Calculated properties

SnP (P$\bar{3}$m1) by r2SCAN+rVV10 → E$_{hull}$ 57 meV atom⁻¹, cohesive energy per atom 3.51 eV/atom, N(E$_F$) 0.20 per eV per atom, Sommerfeld parameter γ from the bare DOS at E$_F$ 0.94 mJ/(mol K²), mass density 4.99 g/cm³, formation enthalpy with spin-orbit coupling -0.001 eV/atom; vs observed: SnP (hexagonal): density = 4.98 g/cm³ (298 K)
HfCrSi (P4/nmm) by DFT-r2SCAN → E$_{hull}$ 0.0 meV atom⁻¹, cohesive energy per atom 5.45 eV/atom, N(E$_F$) 0.40 per eV per atom, Sommerfeld parameter γ from the bare DOS at E$_F$ 2.85 mJ/(mol K²), mass density 8.93 g/cm³, formation enthalpy with spin-orbit coupling -0.610 eV/atom
Sc11Pt4Au9 (Cmmm) by DFT-r2SCAN → E$_{hull}$ 33 meV atom⁻¹, cohesive energy per atom 5.06 eV/atom, N(E$_F$) 0.62 per eV per atom, Sommerfeld parameter γ from the bare DOS at E$_F$ 35.3 mJ/(mol K²), mass density 11.18 g/cm³, formation enthalpy with spin-orbit coupling -0.998 eV/atom
TiAgAuIn (I$\bar{4}$m2) by DFT-r2SCAN → E$_{hull}$ 93 meV atom⁻¹, cohesive energy per atom 3.54 eV/atom, N(E$_F$) 0.42 per eV per atom, Sommerfeld parameter γ from the bare DOS at E$_F$ 3.92 mJ/(mol K²), mass density 10.74 g/cm³, formation enthalpy with spin-orbit coupling -0.214 eV/atom
La$_3$PSe$_2$ (P$\bar{3}$m1) by r2SCAN+rVV10 → E$_{hull}$ 15 meV atom⁻¹, cohesive energy per atom 5.78 eV/atom, N(E$_F$) 0.44 per eV per atom, Sommerfeld parameter γ from the bare DOS at E$_F$ 6.18 mJ/(mol K²), mass density 6.00 g/cm³
Ti$_4$Co$_3$Ir (R$\bar{3}$m) by DFT-r2SCAN → E$_{hull}$ 0.0 meV atom⁻¹, cohesive energy per atom 5.58 eV/atom, N(E$_F$) 0.68 per eV per atom, Sommerfeld parameter γ from the bare DOS at E$_F$ 12.80 mJ/(mol K²), mass density 8.43 g/cm³, formation enthalpy with spin-orbit coupling -0.580 eV/atom
Ti$_4$Cr$_2$Ge$_3$C$_3$ (C2/c) by DFT-r2SCAN → E$_{hull}$ 52 meV atom⁻¹, cohesive energy per atom 5.61 eV/atom, N(E$_F$) 0.69 per eV per atom, Sommerfeld parameter γ from the bare DOS at E$_F$ 19.6 mJ/(mol K²), mass density 6.00 g/cm³
BaCa$_2$Zn (P4/mmm) by DFT-r2SCAN → E$_{hull}$ 45 meV atom⁻¹, cohesive energy per atom 2.00 eV/atom, N(E$_F$) 0.68 per eV per atom, Sommerfeld parameter γ from the bare DOS at E$_F$ 6.40 mJ/(mol K²), mass density 3.13 g/cm³
Ba$_4$PdPtI$_2$ (P2/m) by r2SCAN+rVV10 → E$_{hull}$ 0.0 meV atom⁻¹, cohesive energy per atom 4.01 eV/atom, N(E$_F$) 0.66 per eV per atom, Sommerfeld parameter γ from the bare DOS at E$_F$ 12.56 mJ/(mol K²), mass density 5.96 g/cm³, formation enthalpy with spin-orbit coupling -1.189 eV/atom
Nb$_2$Se$_3$ (C2/m) by r2SCAN+rVV10 → E$_{hull}$ 91 meV atom⁻¹, cohesive energy per atom 5.28 eV/atom, N(E$_F$) 0.16 per eV per atom, Sommerfeld parameter γ from the bare DOS at E$_F$ 1.85 mJ/(mol K²), mass density 6.25 g/cm³; vs observed: Nb2Se3 (Mo2S3 type, P21/m): density = 7.012 g/cm³ (X-ray density, X-ray diffraction); Nb2Se3 (P21/m): Sommerfeld coefficient = 9.95 mJ/(mol K²) (by relaxation calorimetry, on a flux-grown single crystal)
Pt$_6$GaSi (I$\bar{4}$2m) by DFT-r2SCAN → E$_{hull}$ 44 meV atom⁻¹, cohesive energy per atom 5.70 eV/atom, N(E$_F$) 0.54 per eV per atom, Sommerfeld parameter γ from the bare DOS at E$_F$ 10.16 mJ/(mol K²), mass density 17.7 g/cm³, formation enthalpy with spin-orbit coupling -0.463 eV/atom
ordered W$_{0.25}$Mo$_{0.75}$ (P4/mmm) by DFT-r2SCAN → E$_{hull}$ 3 meV atom⁻¹, cohesive energy per atom 6.22 eV/atom, N(E$_F$) 0.51 per eV per atom, Sommerfeld parameter γ from the bare DOS at E$_F$ 1.19 mJ/(mol K²), mass density 12.47 g/cm³, formation enthalpy with spin-orbit coupling 0.004 eV/atom
Ca$_3$Ni$_6$Cu$_2$Al (R$\bar{3}$m) by DFT-r2SCAN → E$_{hull}$ 37 meV atom⁻¹, cohesive energy per atom 3.98 eV/atom, N(E$_F$) 0.55 per eV per atom, Sommerfeld parameter γ from the bare DOS at E$_F$ 15.6 mJ/(mol K²), mass density 5.82 g/cm³
AcAlI (P-3m1) by r2SCAN+rVV10 → E$_{hull}$ 0.0 meV atom⁻¹, cohesive energy per atom 4.12 eV/atom, N(E$_F$) 0.31 per eV per atom, Sommerfeld parameter γ from the bare DOS at E$_F$ 2.16 mJ/(mol K²), mass density 5.85 g/cm³, formation enthalpy with spin-orbit coupling -1.097 eV/atom
hcp Sn (P6$_3$/mmc) by DFT-r2SCAN → E$_{hull}$ 239 meV atom⁻¹, cohesive energy per atom 3.02 eV/atom, N(E$_F$) 0.49 per eV per atom, Sommerfeld parameter γ from the bare DOS at E$_F$ 1.14 mJ/(mol K²), mass density 7.30 g/cm³, formation enthalpy with spin-orbit coupling 0.245 eV/atom; vs observed: Sn (A5, I41/amd): density = 7.3 g/cm³ (298 K); Sn (I41/amd): cohesive energy = 303 kJ/mol (atomisation enthalpy); Sn (grey, Fd-3m): formation enthalpy = -2.1 kJ/mol, or -0.0218 eV/atom (relative to white Sn); Sn (phase not stated): Sommerfeld coefficient = 1.78 mJ/(mol K²) (extrapolated to 0 K)
Ca$_3$Rh$_6$Ge$_5$ (Pmmn) by DFT-r2SCAN → E$_{hull}$ 33 meV atom⁻¹, cohesive energy per atom 4.96 eV/atom, N(E$_F$) 0.33 per eV per atom, Sommerfeld parameter γ from the bare DOS at E$_F$ 10.9 mJ/(mol K²), mass density 7.28 g/cm³
Sr$_2$NiPtAl$_4$ (Amm2) by DFT-r2SCAN → E$_{hull}$ 16 meV atom⁻¹, cohesive energy per atom 4.20 eV/atom, N(E$_F$) 0.47 per eV per atom, Sommerfeld parameter γ from the bare DOS at E$_F$ 8.80 mJ/(mol K²), mass density 5.15 g/cm³, formation enthalpy with spin-orbit coupling -0.660 eV/atom
NbNiAs$_2$ (Pnma) by DFT-r2SCAN → E$_{hull}$ 0.0 meV atom⁻¹, cohesive energy per atom 4.75 eV/atom, N(E$_F$) 0.38 per eV per atom, Sommerfeld parameter γ from the bare DOS at E$_F$ 3.56 mJ/(mol K²), mass density 8.11 g/cm³
La$_2$RuSi$_3$ (Fmmm) by DFT-r2SCAN → E$_{hull}$ 86 meV atom⁻¹, cohesive energy per atom 5.47 eV/atom, N(E$_F$) 0.71 per eV per atom, Sommerfeld parameter γ from the bare DOS at E$_F$ 10.08 mJ/(mol K²), mass density 5.88 g/cm³
TiNbB4 (P6/mmm) by DFT-r2SCAN → E$_{hull}$ 0.0 meV atom⁻¹, cohesive energy per atom 6.93 eV/atom, N(E$_F$) 0.23 per eV per atom, Sommerfeld parameter γ from the bare DOS at E$_F$ 3.30 mJ/(mol K²), mass density 5.75 g/cm³
La$_6$CoSn$_2$ (Fm$\bar{3}$m) by DFT-r2SCAN → E$_{hull}$ 10 meV atom⁻¹, cohesive energy per atom 4.39 eV/atom, N(E$_F$) 0.63 per eV per atom, Sommerfeld parameter γ from the bare DOS at E$_F$ 13.41 mJ/(mol K²), mass density 6.73 g/cm³, formation enthalpy with spin-orbit coupling -0.517 eV/atom
La$_2$YRh (Pnma) by DFT-r2SCAN → E$_{hull}$ 22 meV atom⁻¹, cohesive energy per atom 4.82 eV/atom, N(E$_F$) 0.89 per eV per atom, Sommerfeld parameter γ from the bare DOS at E$_F$ 8.40 mJ/(mol K²), mass density 6.44 g/cm³
Ba$_5$Rh$_3$ (P6$_3$/mcm) by DFT-r2SCAN → E$_{hull}$ 61 meV atom⁻¹, cohesive energy per atom 3.48 eV/atom, N(E$_F$) 0.56 per eV per atom, Sommerfeld parameter γ from the bare DOS at E$_F$ 10.56 mJ/(mol K²), mass density 6.43 g/cm³
TiRhAl (P$\bar{6}$2m) by DFT-r2SCAN → E$_{hull}$ 57 meV atom⁻¹, cohesive energy per atom 5.41 eV/atom, N(E$_F$) 0.32 per eV per atom, Sommerfeld parameter γ from the bare DOS at E$_F$ 2.25 mJ/(mol K²), mass density 6.58 g/cm³